Crystal & Symmetry & Case & Method & Remark & Result & lab value \\
\hline
tetragonal potassium indium hydride (KInH$_{4}$) & I4$_{1}$/a & - & r2SCAN+rVV10 & - & magnetization M 0.00 μB per atom & - \\
double perovskite LiLa$_{2}$MoO$_{6}$ & - & - & r2SCAN+U & - & computed band gap 1.30 eV & - \\
CaTeO4 & Pbcn & - & DFT (r2SCAN) & - & largest principal effective mass of holes 45.99 m_e; vertical energy spacing from the valence band edge to the next band below 0.06 eV; smallest vertical gap to the next band up among states near the conduction band edge 0.57 eV; minimum energy spacing between the highest and second-highest valence bands near the band edge 0.00 eV; energy of the lowest opposite-spin conduction state above the conduction band minimum 0.00 eV; magnitude of the exchange splitting of the valence band edge 0.00 eV & - \\
rhombohedral indium telluride (InTe) & R3m & 2D sheet, 2 layers & PBE+D3(BJ) & - & cleaving energy 0.32 J/m^2 & - \\
Cs3Ru4P5 & C2/m & - & DFT (r2SCAN) & - & ρ 5.39 g/cm3; energy relative to competing phases 35 meV per atom; E$_{coh}$ per atom 4.36 eV/atom; total density of states (TDOS) at E$_{F}$ 0.29 per eV per atom & - \\
tetragonal lithium silver iodide (LiAgI$_{2}$) & I$\bar{4}$2d & - & DFT (r2SCAN) & - & ρ 4.48 g/cm3; energy relative to competing phases 3 meV per atom; E$_{coh}$ per atom 2.59 eV/atom & - \\
Pb2ZrSnO6 & I4mm & +1% biaxial strain in the (001) plane, other dimensions held & HSE03 & - & computed band gap 3.43 eV & - \\
triclinic F2 O4 Sr2 W1 & P$\bar{1}$ & - & DFT (r2SCAN) & - & magnetization M 0.00 μB per atom & - \\
tetragonal Ca2 Cl1 F6 Fe1 & P4/mmm & - & r2SCAN+U & - & magnetization M 0.00 μB per atom & - \\
hexagonal diamond Si & P63/mmc & -1.5% biaxial strain in the (10-10) plane & WC & - & total energy per atom referenced to zero strain 6.083 meV per atom; ⟨σ$_{∥}$⟩ (tension positive) -3.254 GPa & - \\
FeCo6Cu & Fm-3m & - & DFT (r2SCAN) & - & cell volume per atom 11.1 Å³/atom & - \\
tetragonal sodium zinc phosphide (NaZnP) & P4/nmm & - & DFT (r2SCAN) & - & high-frequency dielectric constant 7.85; lowest zone-centre optical mode frequency 117 cm⁻¹; highest Γ-point phonon frequency including LO–TO splitting 321 cm⁻¹ & - \\
tetragonal calcium zinc germanide (CaZn$_{2}$Ge$_{2}$) & I4/mmm & - & DFT (r2SCAN) & - & E$_{f}$ -0.37 eV/atom & - \\
cubic Dy-Rh-Bi compound DyRhBi & F$\bar{4}$3m & - & a learned potential, quasi-harmonic to first order, on a structure that the potential relaxed and DFT didn't & - & average linear thermal expansion coefficient at 300 K (machine-learning potential) 11.5 10⁻⁶/K; average linear CTE (300–1000 K, MLIP) 11.7 10⁻⁶/K; thermodynamic Grüneisen parameter at 300 K computed with a machine-learned interatomic potential 1.97; (∂P/∂T)_V at 300 K from a machine-learned interatomic potential 3.37 MPa/K; MLIP-predicted coefficient of thermal expansion α$_{a}$ at 300 K 11.5 10⁻⁶/K; MLIP-predicted axial thermal expansion coefficient α$_{b}$ at 300 K 11.5 10⁻⁶/K & - \\
D022 VAl3 & I4/mmm & - & PW91 & - & electronic DOS in a window of about ±0.4 eV centered on the Fermi energy 0.268 states/eV per atom & - \\
Hf1 S4 Se2 Sn3 Te2 & - & 2D sheet & PET-OMAD-S (machine-learned potential) & - & mixing energy relative to isostructural Sn$_{2}$S$_{2}$SeTe and Hf$_{2}$S$_{2}$SeTe sheets 19.44 meV per atom & - \\
Heusler YAu$_{2}$In & Fm$\bar{3}$m & - & DFT (LDA) & - & minimum optical phonon frequency ω$_{min}$ at the Γ point (imaginary modes negative) 71.30 cm⁻¹ & - \\
YScH2Br4 & Pm & - & r2SCAN+rVV10 & - & E$_{f}$ -1.63 eV/atom & - \\
SrNb2O6 & Amm2 & element: Li & DFT (r2SCAN) & - & avg. E$_{bind}$ of interstitial Li 1.56 eV/atom; V$_{avg}$ for Li intercalation 1.56 V; ΔV/V$_{0}$ on Li insertion 3.1 %; energy above competing phases after full Li insertion 46 meV per atom; maximum strain on full Li insertion 1.7 % & - \\
cubic W-Al compound WAl$_{12}$ & Im$\bar{3}$ & - & DFT (r2SCAN) & - & ρ 3.94 g/cm3; energy relative to competing phases 17 meV per atom; E$_{coh}$ per atom 3.99 eV/atom; total density of states (TDOS) at E$_{F}$ 0.27 per eV per atom & density = 3.869 g/cm³ (X-ray) \\
tetragonal strontium nickel iron oxide (Sr$_{5}$Ni$_{2}$Fe$_{2}$O$_{11}$) & I4/mmm & - & r2SCAN+U & - & cell volume per atom 13.2 Å³/atom & - \\
monoclinic gadolinium palladium phosphide (Gd$_{3}$Pd$_{7}$P$_{4}$) & C2/m & - & DFT (r2SCAN) & - & cell volume per atom 16.9 Å³/atom & volume = 16.67 Å³/atom (293 K, diffraction) \\
tetragonal Ba4 O1 Sb2 & I4mm & - & DFT (r2SCAN) & - & E$_{f}$ -1.79 eV/atom & - \\
cubic Cs-Ba-Bi compound CsBaBi & F$\bar{4}$3m & - & DFT (PBE) & - & E$_{f}$ -0.59 eV/atom & - \\
rhombohedral Ra-Ba-Au compound RaBaAu & R3m & - & DFT (r2SCAN) & - & computed band gap 0.00 eV & - \\
orthorhombic thallium vanadium oxide (TlVO$_{3}$) & Pbcm & - & HSE06+D3 & - & E$_{f}$ -1.93 eV/atom & - \\
zinc-blende GaAs & F-43m & - & DFT (PBEsol) & - & Poisson's ratio (Hill) 0.245; hardness (Vickers, empirical estimate) 6.487 GPa; longitudinal wave velocity of the polycrystalline aggregate 4.903 km/s; transverse sound velocity v$_{t}$ of the polycrystalline aggregate 2.850 km/s; elastic Debye temperature θ$_{D}$ 332.5 K & Poisson's ratio = 0.29 (sphalerite), Knoop hardness = 7.35 GPa (Knoop microindentation), longitudinal speed of sound = 5.2 km/s (cubic), transverse speed of sound = 3.35 km/s (300 K), Debye temperature = 355 K (zincblende) \\
filled skutterudite UFe4P12 & - & - & DFT (r2SCAN) & - & E$_{f}$ -0.55 eV/atom & - \\
orthorhombic Lu-Mg-Ni-Al compound LuMgNiAl$_{3}$ & Cmcm & - & DFT (r2SCAN) & - & 300 K resistivity of 8-nm-wide square nanowires calculated with the r²SCAN functional 17.0 μΩ·cm & - \\
La3CuSnO7 & P63 & - & DFT (r2SCAN) & - & cell volume per atom 14.9 Å³/atom & - \\
HfZr3N4 & I4/mmm & - & MACE-MPA-0 (machine-learned potential) & without LO-TO splitting & highest optical phonon frequency at Γ 490 cm⁻¹ & - \\
tetragonal Li-Sr-Ag compound Li$_{2}$SrAg$_{2}$ & I4/mmm & - & DFT (PBEsol) & - & ρ(300 K) for 8 nm × 8 nm wire 13.7 μΩ·cm & - \\